First-principles data

crystal & symmetry & system & functional & remark & result & experiment \\
\hline
rhombohedral Ag4AlO2 & R-3m & - & PBEsol & - & ωln 15.4 meV; twice the first moment of the Eliashberg function α²F(ω) 73 meV² & - \\
hexagonal PrRh3B2 & P6/mmm & - & PBEsol & - & volume 13.3 Å3/atom & volume 13.37 Å³/atom (diffraction) \\
monoclinic BiNi3O6 & C2/m & - & r2SCAN+rVV10 & - & formation energy -1.10 eV per atom & - \\
NiWO4 & Cmcm & - & r2SCAN+U & - & largest atomic magnetic moment 1.71 Bohr magnetons; spontaneous magnetization 0.00 T; energy change from FM to the most stable non-FM ordering -2 meV per magnetic atom & NiWO4 (P2/c): ordered moment 2.25 μB (single crystal, for Ni, single-crystal neutron diffraction) \\
KI & Fm-3m & - & HSE06@PBE & - & calculated band gap 4.91 eV & band gap 6.2 eV (B1 (NaCl-type)) \\
C15 ZrV2 & Fd-3m & -1% biaxial strain in the (110) plane & SCAN & - & volume 16.2 Å3/atom & unstrained ZrV2 (Fd-3m): volume 17.23 Å³/atom (diffraction) \\
trigonal La2IrI & P-3m1 & - & r2SCAN+rVV10 & - & volumetric mass density 7.75 g/cm3; E_hull (compound itself excluded from the hull) 63 meV atom⁻¹; atomization energy per atom 5.55 eV per atom; density of states at the Fermi level 0.48 per eV per atom & - \\
cubic LuRu2In & Fm-3m & - & r²SCAN & - & formation energy -0.22 eV per atom & - \\
AuCu3-type MgPd3 & - & - & LDA+SOC & - & average DOS within approximately ±0.2 eV of the Fermi level 0.929 states/eV per atom; avg. Fermi velocity vF 3.351 10⁵ m/s & - \\
orthorhombic FePdF5 & C222_1 & - & r2SCAN+U & - & volume 12.8 Å3/atom & - \\
InBF4 & F-43m & - & r2SCAN+rVV10 & - & volume 17.3 Å3/atom & InBF4 (Pnma): volume 16.09 Å³/atom (diffraction) \\
fluorite-type LuH2 & Fm-3m & neutral interstitial H (H_i), 24 atoms per supercell & r²SCAN & - & largest displacement of a host atom 0.053 angstrom & - \\
orthorhombic ZrWRe & Imma & - & r²SCAN & - & formation energy -0.29 eV per atom & - \\
triclinic Ca2Hf5O12 & P-1 & - & PBE & - & magnetic moment 0.00 μ_B/atom & - \\
Rb2CrVF6 & P4/mmm & - & r2SCAN+U & - & calculated smallest direct gap 0.89 eV & - \\
tetragonal V2OSe2 & I4/mmm & - & PBE & - & volumetric mass density 4.42 g/cm3; E_hull (compound itself excluded from the hull) 11 meV atom⁻¹; atomization energy per atom 5.06 eV per atom; density of states at the Fermi level 0.87 per eV per atom & - \\
trigonal ZnBN & P-3m1 & - & r2SCAN+rVV10 & - & optical transmission window width above the lowest-energy plasmon 0.20 eV; width of the photon-energy interval showing hyperbolic behaviour 1.34 eV; C* 17; L* value 69; redness (a*) -6; b* color value (+ yellow, − blue) -16 & - \\
NiClI & R3m & sheet, 1 layer & rev-vdW-DF2 & - & cleavage energy Ecl 0.29 J/m2 & - \\
RbIn2AsF6 & F-43m & - & r2SCAN+rVV10 & - & formation energy -2.10 eV per atom & - \\
(001) tetragonal LiTiO2 surface & I4_1/amd & 6.3 Å slab & r2SCAN+rVV10 & doubtful: it includes the strain energy of another functional's geometry & surface energy σ 1.20 J/m2 & - \\
TaMo2 & I4/mmm & - & PBEsol & - & resistivity–mean free path product in the basal plane 8.268 10⁻¹⁶ Ω m²; c-axis resistivity–mean free path product 9.622 10⁻¹⁶ Ω m² & - \\
ScAlN2 & R3m & +1% uniaxial strain along [1-100], other dimensions held & PBEsol & - & E_strain 0.953 meV atom⁻¹; σ_uniaxial (tensile > 0) 2.702 GPa & - \\
CsCuBr2 & C2/c & - & HSE06 under pressure (with r2SCAN+rVV10's cells and pressures) & - & change in the lowest direct HSE06 energy gap per unit volumetric strain -1.94 eV & - \\
cubic W3Ni & Pm-3m & - & SCAN & - & average DOS within approximately ±0.2 eV of the Fermi level 0.709 states/eV per atom & - \\